| Crystal | Symmetry | Case | Method | Remark | Result | experiment |
|---|---|---|---|---|---|---|
| CaAu₃Sn₃ | P2₁/m | - | vdW-DF2 | - | theoretical bandgap 0.00 eV | - |
| C₆H₃KN₂O₄ | Cc | - | r2SCAN and r2SCAN+rVV10 | - | static relative permittivity 21.8 | - |
| NdAgPb | P6₃mc | holes | r2SCAN + SOC | The undoped crystal's own electrons and holes change the coefficient by 10 μV/K or more up to 10²⁰ per cm³ at 300 K, up to 10²⁰ at 600 K and up to 10²⁰ at 900 K, and the second set's often at heavier doping and lower temperature too. Those values, of which some even have their sign reversed, hang on the overlap, and on giving electrons and holes the same relaxation time. r2SCAN can close a real gap. In the DFT code and without spin-orbit coupling, HSE06 gives these bands no gap | thermoelectric power at 900 K and a carrier density of 1e+18 cm⁻³ -33 uV/K; thermoelectric power at 900 K and a carrier density of 1e+19 cm⁻³ -32 uV/K; thermoelectric power at 900 K and a carrier density of 1e+20 cm⁻³ -27 uV/K; thermoelectric power at 900 K and a carrier density of 1e+21 cm⁻³ 37 uV/K | - |
| Mn5SiB2 | I4/mcm | - | r²SCAN | - | mean atomic volume 10.1 Å³ per atom | - |
| ScGeTe | P4/nmm | - | r²SCAN | - | elastic constant C11 146 GPa; elastic constant C12 43.2 GPa; elastic constant C13 40.4 GPa; elastic constant C33 80.5 GPa; elastic constant C44 33.8 GPa; elastic constant C66 70.7 GPa | - |
| RhBO3 | R-3c | - | PBE0 | - | mean atomic volume 8.9 Å³ per atom | - |
| ordered Cd₀.₄Hg₀.₆Te | R3m | - | Stillinger-Weber (force field) | - | wavenumber of the lowest-lying optical phonon at the Brillouin zone centre (negative if imaginary) 23.64 cm^-1 | - |
| Ba₂GaO₃ | P3̄1m | - | r²SCAN | - | formation energy per atom -2.40 eV atom⁻¹ | - |
| TaW₄Mo₄ | I4/mmm | - | SevenNet-0 (machine-learned potential) | - | formation energy per atom -0.10 eV atom⁻¹ | - |
| AgMnCrCl₆ | P3̄1c | - | r2SCAN+U | - | EFG V_zz (Cr) 0.018 ×10²¹ V/m²; Cr quadrupolar asymmetry parameter η_Q 0.00; absolute value of the nuclear quadrupole coupling constant of chromium 0.065 MHz; highest-frequency Cr NQR line 0.033 MHz; EFG V_zz (Cl) -11.4 ×10²¹ V/m²; Cl quadrupolar asymmetry parameter η_Q 0.86 | - |
| orthorhombic Sb₂Se₃ | Pnma | - | rev-vdW-DF2 | - | mean atomic volume 27.6 Å³ per atom | volume = 27.09 Å³/atom (diffraction) |
| ScMg₁₄In | P4/mmm | - | r²SCAN | - | absorption cross section per unit volume of a small sphere in water from 400 to 700 nm 7.9 μm²/μm³; absorption cross section per unit volume of a small sphere in water from 700 to 1350 nm 1.6 μm²/μm³ | - |
| TmNiGa4 | Cmcm | (010) surface, ending in Ga over Tm | r²SCAN | - | WF 4.43 eV | - |
| SrCuSb | P6₃/mmc | - | HSE06 + SOC | - | 300 K thermoelectric power (TEP) without doping 235 uV/K; 600 K thermoelectric power (TEP) without doping 95 uV/K; 900 K thermoelectric power (TEP) without doping 58 uV/K | - |
| Cd(SeH)Br | P63mc | - | r2SCAN+rVV10 | - | mean atomic volume 23.3 Å³ per atom | - |
| tetragonal ZrO₂ (001)/NaHF₂ (011̄2) interface | - | - | r2SCAN+rVV10 with HSE06 band edges | - | hole barrier from ZrO₂ into NaHF₂ 3.39 eV; electron barrier from NaHF₂ into ZrO₂ -0.334 eV | - |